Formula, Functional, Spin moment per Ni atom [Bohr magnetons], experiment
gamma′-Ni₃Al, optB88-vdW, 0.26, "ordered moment = 0.075 μB (cubic Cu3Au type (L1_2), for Ni, magnetisation)"